compound; symmetry; system; theory; remark; result; measured
PtRh2V; Ama2; -; r2SCAN; -; V/N 14 Å³ per atom; -
CsGaSe3; P21/c; arsenic on the selenium site (As_Se), 4e site, x = 0.05, y = 0.68, z = 0.86, in the growth limit that most favours the defect; r2SCAN+rVV10 with HSE06 band edges; -; "defect formation energy at the valence band maximum (q = +1) 0.69 eV; defect formation energy at the valence band maximum (q = 0) 1.43 eV; defect formation energy at the valence band maximum (q = -1) 2.33 eV"; -
non-crystalline B2O3/ZrO2-doped SiO2 (13 mol% B2O3 and 6.8 mol% ZrO2); -; -; r2SCAN+rVV10; a learned potential made the glass; "ρ 2.368 g/cm^3; tensile modulus 54.075 GPa; cation coordination number (mean) 3.827; mean bond distance 1.603 Å; per-atom formation energy -2.909 eV/atom"; -
CuS2(110)/NdPdBi(110); -; -; r2SCAN+rVV10 with HSE06 band edges; "this method failed a lab check: a barrier's change between two metals on one substrate; 4f levels left out"; "barrier height ΦBn 0.439 eV; barrier height ΦBp -0.225 eV"; -
Ni2As2O7; P1; -; r2SCAN+U; -; energy separation to the next valence band of the same spin 0.01 eV; -
FeTiSbO6; P42nm; -; r2SCAN+U; -; bulk elastic modulus 215 GPa; -
BiPd5Si; P4/mmm; -; r2SCAN; -; "plasma frequency 4.30 eV; root mean square (RMS) electron velocity on the Fermi surface 5.53 ×10⁵ m/s; product of resistivity and mean free path 15.6 ×10⁻¹⁶ Ω m²; lowest plasma frequency ωp 4.18 eV; maximum plasma energy ħω_p 4.36 eV; ρλ product along the best axis 14.9 ×10⁻¹⁶ Ω m²"; -
FeIr2MnTa2Zn2; P-4m2; -; r2SCAN; -; "μ_0M_s 0.15 T; spin polarization at the Fermi level 20 %"; -
tetragonal HfO2(001)/MgSiAs2(001); -; -; r2SCAN+rVV10; -; "separation work 1.53 J/m2; shortest distance across the interface 1.67 Å; interfacial dipole -0.696 eV"; -
ordered Sn0.5Ge0.5S0.5Se1.5; Pm; -; PBEsol; doubtful: it includes the strain energy of another functional's geometry; ΔHf -0.2 eV/atom; -
K3TaS4; Pnma; -; r2SCAN+rVV10; -; "average atomic basin volume of potassium from Bader analysis 21.9 Å^3; average atomic basin volume of tantalum from Bader analysis 14.6 Å^3; average atomic basin volume of sulfur from Bader analysis 37.2 Å^3"; -
MnMoV2; F-43m; -; r2SCAN; -; "mass density 8.079 g/cm^3; average nearest-neighbor distance 2.565 Å; lattice constant a 5.923 Å; average distance from the Mn site to its 8 nearest neighbors 2.565 Å"; -
YRe2; P63/mmc; -; r2SCAN; -; calculated electronic band gap Eg with SOC included 0.00 eV; band gap 0 eV (C14, a metal, no gap)
NbO6ScSn; P42nm; p-type carriers; r2SCAN+SOC; -; "thermopower S with 1e+18 carriers/cm³ at 300 K 573 μV/K; thermopower S with 1e+19 carriers/cm³ at 300 K 375 μV/K; thermopower S with 1e+20 carriers/cm³ at 300 K 188 μV/K; thermopower S with 1e+21 carriers/cm³ at 300 K 52 μV/K"; -
β-zinc molybdenum oxide; -; -; r2SCAN; -; "vibrational free energy at 50 K 70 meV/atom; vibrational free energy at 100 K 69 meV/atom; vibrational free energy at 200 K 60 meV/atom; vibrational free energy at 298 K 44 meV/atom; vibrational free energy at 600 K -41 meV/atom; vibrational free energy at 1000 K -208 meV/atom"; -
indium gallium zinc oxide (InGaZnO4); P2/m; zinc divacancy (V_Zn–V_Zn), chemically ordered alloy; HSE06; v_Zn–v_Zn can rearrange into a lower defect; binding energy of the complex for V_Zn²⁻ + V_Zn⁻ → (V_Zn-V_Zn)³⁻ (positive = bound) -0.13 eV; -
Ca2O8Ru3; R-3m; -; r2SCAN; -; bulk elastic modulus 133 GPa; -
MnBi(10-11)/BeO(11-20); -; -; r2SCAN+rVV10; -; "shortest distance across the interface 2.08 Å; interfacial dipole 0.52 eV"; -
Tl2Cu2SnS4; Ibam; -; r2SCAN+D4; -; calculated band gap Eg 0.4 eV; band gap 1.4 eV (powder)
zinc tungsten oxide (ZnWO4); P2/c; -; PBE0, Reuss's bound, as under hydrostatic pressure; -; bulk elastic modulus 144 GPa; bulk modulus 145 GPa (wolframite, powder, high-pressure x-ray diffraction)
GaSn5; Cmmm; -; r2SCAN; -; "bare conduction-electron plasma energy Ep 10.07 eV; lowest unscreened intraband plasma energy over electric-field directions 9.63 eV; lowest plasmon frequency 13.42 eV; negative of the ratio of the real to the imaginary part of the permittivity at 633 nm 1.3; solar absorptance at zero transmittance 12 %; visible transmittance T_vis at a film thickness of 10 nm 9 %"; -
Ca2Zr3O8; C2/m; (31-1) surface, ending in O over O and ZrO; r2SCAN; -; calculated band gap at the surface 3.95 eV; -
Hf2N2O; P1; native hafnium interstitial (Hf_i), under the most favorable growth conditions for the defect; r2SCAN with HSE06 band edges; further charges may be stable; formation energy (EF = Eg/2) 4.31 eV; -
Ba2MgO3; C2/c; -; r2SCAN; -; mean polar LO phonon energy 48 meV; -
C10H10Cl4MnN2; C2/c; -; r2SCAN+SOC; -; "magnetocrystalline anisotropy energy per unit volume 0.011 MJ/m³; magnetocrystalline energy 0.020 meV per magnetic atom"; -
GeLi2Te4Zn; I-4; -; PET-OMat-S (machine-learned potential); -; ΔHf -0.5 eV/atom; -
CGe3Si3Sn; P3m1; -; HSE06; without LO-TO splitting; maximum zone-center phonon frequency (no LO-TO splitting) 722 cm-1; -
Hf2ZrNiCu2Ga3; Amm2; -; r2SCAN; -; "Hf-5d N(EF) per eV per Hf atom 0.58; Zr-4d N(EF) per eV per Zr atom 0.68; Ni-3d N(EF) per eV per Ni atom 0.21; Cu-3d N(EF) per eV per Cu atom 0.14; Ga-4s N(EF) per eV per Ga atom 0.008; Ga-4p N(EF) per eV per Ga atom 0.16"; -
AsBiLa4Sb2; P2/m; -; r2SCAN+rVV10; -; ΔHf -1.5 eV/atom; -
Fe3Co7; C2/m; -; r2SCAN+DMFT at 600 K with a fixed double counting; -; "T_vis of a 10 nm metal film from DMFT 20 %; band gap in the paramagnetic state (DMFT optics) 0.0 eV; optical spectral weight ratio SW_DMFT/SW_band (0.5 eV cutoff) 62 %; optical absorption coefficient α at λ = 5000 nm (DMFT) 40.7 per μm; 5000 nm optical reflectivity within DMFT 89 %; α_sol (flat surface, DMFT) 28 %"; -
CoCrFe16Mg6NO31; P1; -; r2SCAN; -; V/N 11 Å³ per atom; -
MgMnPt2; P4/mmm; -; r2SCAN; -; calculated electronic band gap Eg with SOC included 0.00 eV; -